Computed values

C17H15NS4 [P1] | r2SCAN+D3(BJ) | theoretical minimum vertical band gap 1.081 eV
In<sub>3</sub>AlAs<sub>3</sub>Sb [R3m] | HISS | theoretical minimum vertical band gap 0.408 eV | m<sub>h</sub>* (harmonic average over directions) 0.143 m₀
Pb<sub>2</sub>Cd<sub>6</sub>Se<sub>4</sub>Te<sub>3</sub>S [Fmm2] | WC | theoretical minimum vertical band gap 0.940 eV
ZrMo<sub>2</sub>O<sub>8</sub> [P-3m1] | DFT (LDA) | theoretical minimum vertical band gap 3.247 eV
YbCl<sub>2</sub> [P-3m1] | HSE06+D3 (remark: doubtful: two programs disagree under rVV10; 4f levels left out) | theoretical minimum vertical band gap 6.895 eV | m<sub>h</sub>* (harmonic average over directions) 1.474 m₀
Pb<sub>3</sub>SnO<sub>6</sub> [R-3] | DFT-PBEsol | theoretical minimum vertical band gap 1.391 eV
CsPbTlCl<sub>6</sub> [P312] | DFT-r2SCAN | theoretical minimum vertical band gap 2.529 eV
KBrCl<sub>2</sub> [P6<sub>3</sub>/mmc] | M08-SO | theoretical minimum vertical band gap 6.399 eV
HfRuCl<sub>6</sub> [P-31m] | DFT-HSE06 | theoretical minimum vertical band gap 3.129 eV
Ca<sub>2</sub>BeN<sub>2</sub> [I4/mmm] | DFT-HSE06 | theoretical minimum vertical band gap 2.079 eV
FrLuSe2, (11-20) film, about 8 Å thick (on the ordered crystal's own axes), with Cs for the outermost Fr | DFT-HSE06 | theoretical minimum vertical band gap 2.929 eV
MoW3O12 [Pm] | SCAN0 | theoretical minimum vertical band gap 3.551 eV
CsIn<sub>3</sub> [I-4m2], [001] axis strained uniaxially by -0.5% | DFT-PBEsol (remark: doubtful: the gap is so narrow that the bands may be crossed or inverted) | theoretical minimum vertical band gap 0.250 eV
Bi4SSe3Te2 [R3m] | HSE06+D3(BJ) | theoretical minimum vertical band gap 1.086 eV
Ag<sub>2</sub>MgSiO<sub>4</sub> [I-4], under 8 GPa pressure | DFT-HSE06 | theoretical minimum vertical band gap 2.843 eV
CaMgBiBr [R-3m], in the CaMgBiI lattice | GW (G0W0@HSE06) | theoretical minimum vertical band gap 2.308 eV
Cd2Al2Se3Te2 [P-3m1], on the lattice of Mg2Al2Se3Te2 | DD-r2SCANH | theoretical minimum vertical band gap 2.130 eV
In<sub>3</sub>AlP<sub>3</sub>As [P3m1], biaxially strained by -1.5% in the (0001) plane | DFT-HSE06 | theoretical minimum vertical band gap 1.380 eV | m<sub>h</sub>* (harmonic average over directions) 0.235 m₀ | E<sub>strain</sub> 5.492 meV/atom | average in-plane stress (σ<sub>xx</sub> + σ<sub>yy</sub>)/2 (tensile > 0) -2.380 GPa
K<sub>2</sub>TlAsCl<sub>6</sub> [R3], biaxially strained by -0.8% in the (11-20) plane | DD-RSH-CAM | theoretical minimum vertical band gap 4.118 eV
Ba4SrO5 [I4/m], +3.38% shear strain between [110] and [001] | MN15 | theoretical minimum vertical band gap 4.965 eV
Cs<sub>2</sub>FeCdC<sub>6</sub>N<sub>6</sub> [Fm-3m] | DFT-r2SCAN | theoretical minimum vertical band gap 4.657 eV
ZrSnO<sub>4</sub> [C2/c] | DFT-PBEsol | theoretical minimum vertical band gap 3.386 eV
MgCdZn<sub>4</sub>Se<sub>2</sub>Te<sub>4</sub> [C222] | DFT (LDA) | theoretical minimum vertical band gap 1.049 eV
BaCdO<sub>2</sub> [P3<sub>1</sub>21] | DD-RSH-CAM | theoretical minimum vertical band gap 3.968 eV
Ba2BiTaO6 [R-3], +1% biaxial strain in the (10-10) plane | GLLB-SC (remark: doubtful: the cells may differ in a second way, such as a distortion that only some of them made, so their differences needn't come from the stated change) | theoretical minimum vertical band gap 4.344 eV [experiment: Ba2BiTaO6 (R-3): band gap 3.2 eV (film, 40 nm, optical absorption)]
LiCa<sub>2</sub>NTe [P4/mmm] | WC | theoretical minimum vertical band gap 0.344 eV
Fr<sub>2</sub>NbSeI<sub>5</sub> [I4mm] | DFT-HSE06 | theoretical minimum vertical band gap 1.604 eV | m<sub>h</sub>* (harmonic average over directions) 1.010 m₀
BiNO<sub>2</sub>F<sub>6</sub> [Cmmm], under 3 GPa pressure | PBEsol+D3(BJ) | theoretical minimum vertical band gap 2.081 eV
CH<sub>3</sub>Cl [Cmc2<sub>1</sub>], under 6 GPa pressure | revM11 | theoretical minimum vertical band gap 13.53 eV
Ag<sub>3</sub>SO<sub>4</sub>F [P-43m] | optPBE-vdW | theoretical minimum vertical band gap 1.827 eV
BaScSiF [P4/nmm], +1.5% biaxial strain in the (100) plane | GW (G0W0@r2SCAN) | theoretical minimum vertical band gap 1.718 eV
InSbO<sub>3</sub> [R-3] | r2SCAN+D3(BJ) | theoretical minimum vertical band gap 3.508 eV